AlCo₄Sc₃ (Pmmm, no. 47) by r2SCAN → cell volume per atom 14 Å³/atom
Co₂CeMgP₂ (P3̄m1, no. 164) by BEEF-vdW → lowest zone-centre optic mode frequency (negative when imaginary) 110.8 cm⁻¹
GST-124 (R3m, no. 160), antimony-on-germanium antisite defect, growth conditions giving the lowest defect formation energy by r2SCAN+rVV10 with HSE06 band edges → formation energy (charge +1, Fermi level at VBM) 0.10 eV, formation energy (charge 0, Fermi level at VBM) 0.51 eV
PbAuNi₂ (P4/mmm, no. 123) by HSE06 → ΔEf 0.1 eV/atom
Sn3Se2S2 (C2/m) by r2SCAN+rVV10 → % change in a per 1% change in cell volume 0.52, percentage b-axis strain at 1% volumetric strain 0.08, percent change in lattice parameter c per 1% change in volume 0.42
RhMo₄Nb₅ (P4/mmm, no. 123) by r2SCAN → Fermi-level DOS projected onto Nb 4d orbitals (per eV per Nb atom) 0.41, Fermi-level DOS projected onto Mo 4d orbitals (per eV per Mo atom) 0.55, Fermi-level DOS projected onto Rh 4d orbitals (per eV per Rh atom) 0.60
Al₂GaZn₅ (Immm, no. 71) by r2SCAN → nearest-neighbour bond length d(Zn–Al) 2.63 Å, smallest zinc–zinc separation d_min 2.66 Å, nearest-neighbour bond length d(Ga–Al) 2.73 Å
Lu₅Si₃C (P6₃/mcm, no. 193) by r2SCAN → Fermi-level DOS projected onto Lu 5d orbitals (per eV per Lu atom) 0.60, Fermi-level DOS projected onto Lu 4f orbitals (per eV per Lu atom) 0.009, Fermi-level DOS projected onto Si 3p orbitals (per eV per Si atom) 0.48, Fermi-level DOS projected onto C 2p orbitals (per eV per C atom) 0.61
tetragonal ZrO₂(001) deposited on cubic Si(100), fit 2 by r2SCAN+rVV10 with HSE06 band edges → valence band lineup (film measured from the substrate) -4.18 eV, conduction band lineup (film measured from the substrate) 0.397 eV; vs experimental value: the interface of Si with ZrO2: valence band offset 3.1 eV (in size, XPS and AES), conduction band offset 2 eV (ZrO2's edge is the higher, film, about 1.2 nm SiO2 layer at interface, electron photoinjection)
Sc₃S (Cmcm, no. 63) by r2SCAN → elastic stiffness constant C44 32.1 GPa, elastic stiffness constant C55 82.2 GPa, elastic stiffness constant C66 53.3 GPa
TiHf₃N (Pm3̄m, no. 221) by PBEsol (remark: without LO-TO splitting) → highest-frequency Γ mode without LO–TO splitting 548 cm⁻¹
EuCeP₂ (R3̄m, no. 166) by r2SCAN+rVV10 → ε″ (interband, 0.5 eV) 12, ε″ (interband, 0.75 eV) 9.6, ε″ (interband, 1 eV) 11, ε″ (interband, 1.25 eV) 10, ε″ (interband, 1.5 eV) 11, ε″ (interband, 2 eV) 15
SnS/MoTe₂ heterobilayer by r2SCAN+rVV10 with HSE06 band edges (remark: this method failed a lab check: barrier for holes) → valence band lineup (bottom layer measured from the top layer) 0.017 eV
Al₃CuNiPt (P4mm, no. 99) by HSE12 (remark: without LO-TO splitting) → highest-frequency Γ mode without LO–TO splitting 376 cm⁻¹
ThBaF₆ (P1̄, no. 2) by r2SCAN → cell volume per atom 16 Å³/atom
sulvanite NbCu₃Te₄ (P4̄3m, no. 215) by r2SCAN+rVV10 and r2SCAN → electron Fröhlich parameter αe 0.113, polaron binding energy for electrons 2.0 meV, electron-polaron mass m_pol 1.0 m₀, hole–LO-phonon Fröhlich coupling αh 0.077, hole polaron stabilization energy 1.3 meV, hole effective mass including the polaron correction 0.54 m₀
Cu2HgSnSeTe3 (Cm) by HSE06 → ΔEf -0.3 eV/atom
Mg2AgZn6 (C2/m) by r2SCAN → smallest zinc–zinc separation d_min 2.52 Å, nearest-neighbour bond length d(Ag–Zn) 2.60 Å, nearest-neighbour bond length d(Mg–Zn) 2.85 Å
a-HfO₂ with a crystalline Zn₃Ni metal gate, with 2 interfacial O atoms per nm² by r2SCAN with HSE06 band edges (remark: a learned potential made the glass; doubtful) → hole barrier height 3.541 eV
NiTlRb₂F₆ (R3̄, no. 148) by r2SCAN+U → conduction-band effective mass parallel to the ab plane 0.90 m₀, effective electron mass in the c direction 1.9 m₀
WTi₂ (P3̄m1, no. 164) by r2SCAN → zz component of the Ti electric-field-gradient tensor in its principal axis system 0.27 ×10²¹ V/m², Ti quadrupolar asymmetry parameter ηQ 0.00, size of the Ti NMR quadrupolar coupling CQ 1.64 MHz, maximum titanium nuclear quadrupole resonance (NQR) frequency 0.351 MHz, zz component of the W electric-field-gradient tensor in its principal axis system -16.3 ×10²¹ V/m², W quadrupolar asymmetry parameter ηQ 0.00
AlOsMn (P4/nmm, no. 129), uniaxial [100] strain of -1% by HSE06 → cell volume per atom 12 Å³/atom
AgMgCl₃ (R3̄, no. 148), +3% (0001) biaxial strain by r2SCAN+D3(BJ)-ATM → cell volume per atom 22 Å³/atom
CrTi3S6 (R-3) by PBEsol+DMFT at 600 K with a fixed double counting → minimum of the magnetic-ion character at the VBM and at the CBM (DMFT, 0 if gapless or if the gap is set by a wide band) 0.00 %
Zr3TaC4 (R-3m) by r2SCAN, from the Fermi surface → mean plasma energy ħω_p 4.73 eV
C₂₈H₁₈N₂O₂ (P2₁/c, no. 14), at 6 gigapascals by non-SCC DFTB+LJ (tight binding) → calculated direct band gap 0.810 eV; vs experimental value: C28H18N2O2 (P21/c): optical gap 1.7 eV (film, UV-vis absorption edge)
ZnTi₃ (Pm3̄n, no. 223) by r2SCAN → cell volume per atom 16 Å³/atom
CoZr₃Ge₃ (C2/m, no. 12) by r2SCAN → nearest-neighbour bond length d(Co–Ge) 2.32 Å, smallest germanium–germanium separation d_min 2.58 Å, nearest-neighbour bond length d(Zr–Ge) 2.72 Å
CoK₅O₂S (P4/mmm, no. 123) by r2SCAN+rVV10 → formation energy relative to the convex hull 1 meV per atom, cohesive energy per atom 3.29 eV/atom, theoretical density 2.27 g/cm^3
zinc-blende InAs (F-43m), Zn on In's site, in the growth that favours it most by r2SCAN+rVV10 with HSE06 band edges → defect formation energy at mid-gap 0.36 eV
In₂IrMg₆ (Immm, no. 71) by r2SCAN → ρλ along the worst axis 19.1 ×10⁻¹⁶ Ω m²
Zr₅Si₂C₃ (R3̄m, no. 166) by PET-MAD-S 1.6 (machine-learned potential) (remark: without LO-TO splitting) → highest-frequency Γ mode without LO–TO splitting 626 cm⁻¹